Calculated properties

compound  space group  system  theory  result  experiment
rhombohedral Mn₂CrVTe₆  R3, rhombohedral  -  r²SCAN+rVV10  E_form -0.47 eV atom⁻¹  -
V₂Ga₅ on InGaP₂(001)  -  -  r²SCAN  interfacial energy σ 0.81 J m⁻²  -
orthorhombic WRuPtPd  Pmmm, orthorhombic  -  HSE  cell volume per atom 14.5 Å^3/atom  -
Ta3Nb3Ir2  Pmm2  -  r²SCAN  L* 84; a* value 0.00; CIELAB b* -1; C*ab 1  -
tetragonal Ti₂CrPt₉  P4/mmm, tetragonal  under biaxial strain of -1% in the (110) plane  GGA-PBEsol  cell volume per atom 14.5 Å^3/atom  -
monoclinic Na₂ZnSnSTe₃  Cm, monoclinic  -  r²SCAN  lowest q = 0 optical phonon frequency ν_opt (minus sign if imaginary) 39.51 cm⁻¹  -
orthorhombic CaAl₂Ge₂  Pnma, orthorhombic  -  r²SCAN  cell volume per atom 21.8 Å^3/atom  CaAl2Ge2 (P-3m1): volume = 21.68 Å³/atom (293 K, diffraction)
1L-phosphorene/1L-antimonene  -  -  r²SCAN+rVV10 with HSE06 band edges  conduction band discontinuity ΔEc (positive if higher in phosphorene) -0.306 eV  -